The element sodium has a first ionisation energy of 5.14 eV.

Magnesium's first ionisation energy is 7.65 eV.

The first ionisation energy of aluminum is 5.99 eV.

Tables give the first ionisation energy of silicon as 8.15 eV.